Crystal & Symmetry & Case & Functional & Remark & Result & experimental value \\
\hline
La2AgIn2 & C2/m & - & r2SCAN meta-GGA & - & ρλ figure of merit along the worst transport axis 38.7 ×10⁻¹⁶ Ω m² & - \\
Ba₂P₆O₁₇ & P2₁, monoclinic & - & r²SCAN shifted to the HSE06 gap & - & direct optical absorption onset E_onset at 1 μm⁻¹ 8.19 eV; calculated blueshift of the absorption onset from the bandgap 0.74 eV; direct optical absorption onset E_onset at 10 μm⁻¹ 9.11 eV; absorption coefficient at 589 nm from direct transitions 0.00 per μm; ideal solar cell efficiency for a 0.5 μm thick absorber with direct absorption only 0.0 % & - \\
Cr3C2 & Pnma & - & PET-OMat (a learned potential that was trained on PBE), at its own relaxed structure and not DFT's & - & formation enthalpy -0.12 eV per atom & formation enthalpy = -87.8 kJ/mol (orthorhombic, 298 K) \\
Y₃CSb & P4/mbm, tetragonal & - & r2SCAN meta-GGA & - & plasma frequency ωp 3.29 eV; RMS Fermi velocity 3.59 ×10⁵ m/s; resistivity–mean free path product (ρλ) 18.1 ×10⁻¹⁶ Ω m²; ħω_p,min 3.06 eV; ħω_p (max) 3.71 eV; ρλ product along the best axis 13.1 ×10⁻¹⁶ Ω m² & - \\
Li4Ag3Sb2 & P3m1 & - & r2SCAN meta-GGA & - & magnetic moment 0.00 Bohr magnetons per atom & - \\
ScNbRh₂Bi₂ & Pmn2₁, orthorhombic & - & r²SCAN shifted to the HSE06 gap & - & refractive index for 589 nm light polarised parallel to the a-axis 6.01; b-axis refractive index at 589 nm 5.90; refractive index for 589 nm light polarised parallel to the c-axis 5.99 & - \\
Zr₃Mo₂ & R3̄m, rhombohedral & - & DFT (PBEsol) & - & bulk resistivity at room temperature 46.9 μΩ-cm & - \\
K4CuV5O15Cl & P4 & - & r²SCAN+U & - & mean K Bader volume 20.6 Å³; mean Cu Bader volume 9.5 Å³; mean V Bader volume 7.7 Å³; mean O Bader volume 17.8 Å³; mean Cl Bader volume 29.7 Å³ & - \\
zirconium impurity on the Ti site at the C49 TiSi₂(010)/Si(001) interface & - & 1.69×10¹⁴ per cm² & r2SCAN meta-GGA & an idealized interface; this method failed its lab check & ΦBn 0.41 eV; p-type Schottky barrier height 0.37 eV & - \\
tetragonal indium sulfide & - & (110) facet, half a layer of In termination above In₃S₆, from the bulk band edges & r2SCAN meta-GGA & - & surface electron affinity (EA) 5.06 eV & - \\
ScZrCoIr & F4̄3m, cubic & - & r2SCAN meta-GGA & - & mean Sc Bader volume 10.0 Å³; mean Zr Bader volume 13.4 Å³; mean Co Bader volume 17.0 Å³; mean Ir Bader volume 26.8 Å³ & - \\
TeSe₂ & - & atomically thin sheet & N12 & - & E_vac − E_VBM 5.04 eV & - \\
manganese(III) carbonate & P1, triclinic & - & r²SCAN+U shifted to the HSE06 gap & - & calculated blueshift of the absorption onset from the bandgap 0.09 eV; direct optical absorption onset E_onset at 10 μm⁻¹ 2.52 eV; absorption coefficient at 589 nm from direct transitions 0.00 per μm; ideal solar cell efficiency for a 0.5 μm thick absorber with direct absorption only 13.3 % & - \\
CoMn2Ti2S8 & C2/m & at 300 K & r2SCAN meta-GGA & - & median vg of heat-carrying phonons along the direction of lowest κ 2.1 km/s; median heat-carrier lifetime in the least thermally conductive direction 6.7 ps & - \\
Tl₂ThCl₆ & P2₁/c, monoclinic & - & r²SCAN+rVV10 & - & formation enthalpy -1.97 eV per atom & - \\
sodium metasilicate & Cmc2₁, orthorhombic & - & optB88-vdW & - & mean atomic volume 12.9 Å^3/atom & volume = 12.58 Å³/atom (diffraction) \\